DFT results

formula & space group & case & observed & theory & result \\
\hline
SnSi4C3Ge2 & R3m & at 4.5 GPa & - & DFT (PBE) & density of states N(E) averaged over approximately E_F ± 0.2 eV 0.157 states/eV per atom \\
hcp Lu & - & - & shear modulus = 27.2 GPa (hcp), Young's modulus = 68.6 GPa, C11 = 86.23 GPa (hcp, single crystal, 300 K), C12 = 32 GPa (single crystal, ultrasonic) & r2SCAN meta-GGA & density of states N(E) averaged over approximately E_F ± 0.2 eV 1.649 states/eV per atom; mean magnitude of the group velocity on the Fermi surface 3.071 10⁵ m/s; G_VRH 30.37 GPa; Young's modulus E in the Hill approximation 74.90 GPa; second-order elastic constant C11 92.81 GPa; second-order elastic constant C12 32.97 GPa \\
B2 TiPd & Pm-3m & - & - & AM05 & density of states N(E) averaged over approximately E_F ± 0.2 eV 1.492 states/eV per atom; mean magnitude of the group velocity on the Fermi surface 3.737 10⁵ m/s \\
orthorhombic KBiRu2O6 & Imm2 & ε_[001] = -4.5%, uniaxial & - & DFT (PBEsol) & density of states N(E) averaged over approximately E_F ± 0.2 eV 0.568 states/eV per atom; spin polarization around the Fermi energy -10.37 %; maximum atom-resolved spin moment 1.079 Bohr magnetons; energy relative to the unstrained structure 11.45 meV atom⁻¹; axial stress under uniaxial loading (tensile positive) -6.644 GPa \\
TiMoN2 & P-6m2 & - & - & DFT (PBE) & density of states N(E) averaged over approximately E_F ± 0.2 eV 0.342 states/eV per atom; mean magnitude of the group velocity on the Fermi surface 2.038 10⁵ m/s \\
ZrTaSi4 & F222 & (110) surface, 8.5 Å film & - & DFT (PBE) & density of states N(E) averaged over approximately E_F ± 0.2 eV 0.492 states/eV per atom \\
A15 Mo3Ga & Pm-3n & - & - & DFT-LDA & density of states N(E) averaged over approximately E_F ± 0.2 eV 0.426 states/eV per atom \\
trigonal AgPdSn2 & P-3m1 & at the lattice parameters of AgCuSn2 & - & r2SCAN meta-GGA & density of states N(E) averaged over approximately E_F ± 0.2 eV 0.359 states/eV per atom; mean magnitude of the group velocity on the Fermi surface 9.960 10⁵ m/s; free-carrier plasma energy averaged over all directions 7.107 eV; intraband plasma frequency ω_p (E ∥ ab) 7.688 eV; ħω_p,c 5.772 eV; direction-averaged resistivity scaling figure of merit (ρ_0λ) 10.87 10⁻¹⁶ Ω m² \\
PtSn4 & Ccce & (110) surface, 8.5 Å film & - & DFT (PBEsol) & density of states N(E) averaged over approximately E_F ± 0.2 eV 0.483 states/eV per atom \\
tetragonal Sc2Co & I4/mcm & at the lattice parameters of Ta2Co & - & DFT (PBEsol) & density of states N(E) averaged over approximately E_F ± 0.2 eV 1.216 states/eV per atom; free-carrier plasma energy averaged over all directions 3.468 eV; intraband plasma frequency ω_p (E ∥ ab) 3.789 eV; ħω_p,c 2.714 eV; direction-averaged resistivity scaling figure of merit (ρ_0λ) 11.33 10⁻¹⁶ Ω m²; resistivity–mean free path product in the basal plane 9.813 10⁻¹⁶ Ω m² \\
rock-salt ScAs & Fm-3m & - & - & DFT (PBEsol) & density of states N(E) averaged over approximately E_F ± 0.2 eV 0.138 states/eV per atom; free-carrier plasma energy averaged over all directions 3.136 eV; direction-averaged resistivity scaling figure of merit (ρ_0λ) 36.91 10⁻¹⁶ Ω m² \\
B2 ScCu & Pm-3m & - & - & rVV10 & density of states N(E) averaged over approximately E_F ± 0.2 eV 0.716 states/eV per atom; mean magnitude of the group velocity on the Fermi surface 4.663 10⁵ m/s; free-carrier plasma energy averaged over all directions 5.016 eV; direction-averaged resistivity scaling figure of merit (ρ_0λ) 9.923 10⁻¹⁶ Ω m² \\
tetragonal MoAs & I41md & - & - & MS2 & density of states N(E) averaged over approximately E_F ± 0.2 eV 0.643 states/eV per atom; mean magnitude of the group velocity on the Fermi surface 3.675 10⁵ m/s \\
trigonal TaVN & P3m1 & at the lattice parameters of TaNbN & - & RPBE & density of states N(E) averaged over approximately E_F ± 0.2 eV 0.555 states/eV per atom; mean magnitude of the group velocity on the Fermi surface 3.986 10⁵ m/s \\
cubic TiC & Fm-3m & at the lattice parameters of ZrC & - & LDA+SOC & density of states N(E) averaged over approximately E_F ± 0.2 eV 0.185 states/eV per atom; mean magnitude of the group velocity on the Fermi surface 5.021 10⁵ m/s \\
tetragonal RuPdSi2 & P4/mmm & - & - & DFT (PBEsol) & density of states N(E) averaged over approximately E_F ± 0.2 eV 0.426 states/eV per atom; mean magnitude of the group velocity on the Fermi surface 5.284 10⁵ m/s; G_VRH 57.78 GPa; Young's modulus E in the Hill approximation 159.3 GPa; second-order elastic constant C11 322.4 GPa; second-order elastic constant C12 157.7 GPa \\